Simulation summary

Mn4Ni2Zn3O12 in C2/c, no. 15 by r2SCAN+U => rigidity modulus 70.2 GPa, Young's modulus E 187 GPa, lateral contraction ratio ν 0.33, density 5.54 g/cc, hydrostatic bulk modulus 183 GPa, universal anisotropic index 0.58
PtLi2H2 in Immm, no. 71 by r2SCAN meta-GGA => rigidity modulus 31.3 GPa, Young's modulus E 77.9 GPa, lateral contraction ratio ν 0.24, density 7.12 g/cc, hydrostatic bulk modulus 50.2 GPa, universal anisotropic index 1.0
VSc2FeO6 in P1, no. 1 by r2SCAN+U => rigidity modulus 70.4 GPa, Young's modulus E 186 GPa, lateral contraction ratio ν 0.32, density 4.43 g/cc, hydrostatic bulk modulus 172 GPa, universal anisotropic index 0.17
MgGa2O4 in R3m by r2SCAN meta-GGA => rigidity modulus 89.4 GPa, Young's modulus E 231 GPa, lateral contraction ratio ν 0.29, density 5.28 g/cc, hydrostatic bulk modulus 187 GPa, universal anisotropic index 0.76 [observed: MgGa2O4 (inverse spinel, Fd-3m): density = 5.33 g/cm³; MgGa2O4 (spinel, Fd-3m): bulk modulus = 192 GPa (single crystal, 298 K, calculated from measured stiffnesses)]
SnBeAsP in I212121, no. 24 by r2SCAN meta-GGA => rigidity modulus 50.6 GPa, Young's modulus E 123 GPa, lateral contraction ratio ν 0.22, density 4.61 g/cc, hydrostatic bulk modulus 73.3 GPa, universal anisotropic index 0.35
PdTl2BrCl3 in Amm2, no. 38 by r2SCAN+rVV10 => rigidity modulus 9.2 GPa, Young's modulus E 23.8 GPa, lateral contraction ratio ν 0.29, density 5.47 g/cc, hydrostatic bulk modulus 19.1 GPa, universal anisotropic index 0.35
Al2BaSe4 in Cccm, no. 66 by r2SCAN+rVV10 => rigidity modulus 19 GPa, Young's modulus E 49 GPa
Rh5Mo in Cmmm, no. 65 by r2SCAN meta-GGA => rigidity modulus 158 GPa, Young's modulus E 399 GPa, lateral contraction ratio ν 0.26, density 12.1 g/cc, hydrostatic bulk modulus 283 GPa, universal anisotropic index 0.33
NbCu3Te2S2 in Cmm2, no. 35 by r2SCAN meta-GGA => rigidity modulus 26 GPa, Young's modulus E 64 GPa
L12 Zn3Nb by r2SCAN meta-GGA => rigidity modulus 80.9 GPa, Young's modulus E 203 GPa, lateral contraction ratio ν 0.25, density 8.08 g/cc, hydrostatic bulk modulus 137 GPa, universal anisotropic index 0.31
pyrite-type CuS2 by r2SCAN meta-GGA => rigidity modulus 36.9 GPa, Young's modulus E 97.0 GPa, lateral contraction ratio ν 0.31, density 4.38 g/cc, hydrostatic bulk modulus 86.7 GPa, universal anisotropic index 0.52 [observed: density = 4.24 g/cm³ (pyrite type), bulk modulus = 98.8 GPa (powder, X-ray diffraction to 7 GPa)]
orthorhombic AgSCN by r2SCAN meta-GGA => rigidity modulus 6 GPa, Young's modulus E 17 GPa
C13H8Br3CuN2O in Pc, no. 7 by r2SCAN+rVV10 => rigidity modulus 6.2 GPa, Young's modulus E 16.4 GPa, lateral contraction ratio ν 0.33, density 2.53 g/cc, hydrostatic bulk modulus 15.1 GPa, universal anisotropic index 1.8
Bi2Ca2Ba in P-3m1, no. 164 by r2SCAN+rVV10 => rigidity modulus 17.5 GPa, Young's modulus E 44.0 GPa, lateral contraction ratio ν 0.26, density 5.26 g/cc, hydrostatic bulk modulus 29.9 GPa, universal anisotropic index 0.44
Mn2CoSr4O9 in P1, no. 1 by r2SCAN+U => rigidity modulus 64.6 GPa, Young's modulus E 164 GPa, lateral contraction ratio ν 0.27, density 5.33 g/cc, hydrostatic bulk modulus 118 GPa, universal anisotropic index 0.33
Mg3In6Te8 in P-3m1 by r2SCAN+rVV10 => rigidity modulus 18 GPa, Young's modulus E 45 GPa
Cu2YSi2 in I4/mmm, no. 139 by r2SCAN+rVV10 => rigidity modulus 82 GPa, Young's modulus E 203 GPa
Mo2Sn30Ge15Si15Bi2 in P1 by r2SCAN meta-GGA => rigidity modulus 24 GPa, Young's modulus E 64 GPa
hexagonal Pd2Si by r2SCAN meta-GGA => rigidity modulus 52.8 GPa, Young's modulus E 145 GPa, lateral contraction ratio ν 0.37, density 9.45 g/cc, hydrostatic bulk modulus 190 GPa, universal anisotropic index 1.9 [observed: density = 9.589 g/cm³ (Fe2P type, X-ray density)]
CoFe2 in I4/mmm, no. 139 by r2SCAN meta-GGA => rigidity modulus 105 GPa, Young's modulus E 268 GPa
anhydrous carnotite (VUKO6) by r2SCAN meta-GGA => rigidity modulus 17.9 GPa, Young's modulus E 46.6 GPa, lateral contraction ratio ν 0.30, density 4.69 g/cc, hydrostatic bulk modulus 29.0 GPa, universal anisotropic index 3.5
Al4Ga4Mg in I4/mmm, no. 139 by r2SCAN meta-GGA => rigidity modulus 18.2 GPa, Young's modulus E 50.1 GPa, lateral contraction ratio ν 0.38, density 4.45 g/cc, hydrostatic bulk modulus 68.2 GPa, universal anisotropic index 0.12
LiN2 in P63/mmc, no. 194 by r2SCAN meta-GGA => rigidity modulus 36 GPa, Young's modulus E 90 GPa
AlCoO3 in R32, no. 155 by r2SCAN meta-GGA => rigidity modulus 167 GPa, Young's modulus E 414 GPa